Calculated properties

MoB2 (P63/mmc) was studied in PBEsol (remark: without LO-TO splitting), where its highest-frequency Γ mode without LO–TO splitting equals 771 cm^-1. Within r2SCAN+rVV10, monoclinic P2SeS2 (C2, #5) (remark: without LO-TO splitting) is found to have a highest-frequency Γ mode without LO–TO splitting of 485 cm^-1. trigonal ordered Ga0.5Al0.5P (P3m1, #156) was studied in r2SCAN+D4 (remark: without LO-TO splitting), where its highest-frequency Γ mode without LO–TO splitting equals 447 cm^-1. Within rev-vdW-DF2, cubic ScPd3 (Pm-3m, #221) (on the lattice of TiPd3) (remark: without LO-TO splitting) is found to have a highest-frequency Γ mode without LO–TO splitting of 246 cm^-1. Within PBEsol, YInN2 (P3m1) (remark: without LO-TO splitting) is found to have a highest-frequency Γ mode without LO–TO splitting of 523 cm^-1. AlCu (R-3m) was studied in PBEsol (remark: without LO-TO splitting), where its highest-frequency Γ mode without LO–TO splitting equals 308 cm^-1. Within PBE, GaAl2PAs2 (I-4m2) (remark: without LO-TO splitting) is found to have a highest-frequency Γ mode without LO–TO splitting of 408 cm^-1. Within r2SCAN, perovskite MgGeO3 (Pnma) (remark: without LO-TO splitting) is found to have a highest-frequency Γ mode without LO–TO splitting of 773 cm^-1. In the lab, MgGeO3 (R-3) shows a highest zone-centre phonon of 722 cm⁻¹ (powder, Raman and infrared spectroscopy). hexagonal nickel antimonide (at 10 GPa) was studied in PBEsol (remark: without LO-TO splitting), where its highest-frequency Γ mode without LO–TO splitting equals 309 cm^-1. Within r2SCAN, rhombohedral KYS2 (R-3m, #166) (remark: without LO-TO splitting) is found to have a highest-frequency Γ mode without LO–TO splitting of 274 cm^-1. titanium nitride (-1.2% uniaxial strain along [110]) was studied in PBEsol (remark: without LO-TO splitting), where its highest-frequency Γ mode without LO–TO splitting equals 551 cm^-1. Within PET-OMAD-S (machine-learned potential), NbPt2 (Immm) (remark: without LO-TO splitting) is found to have a highest-frequency Γ mode without LO–TO splitting of 198 cm^-1.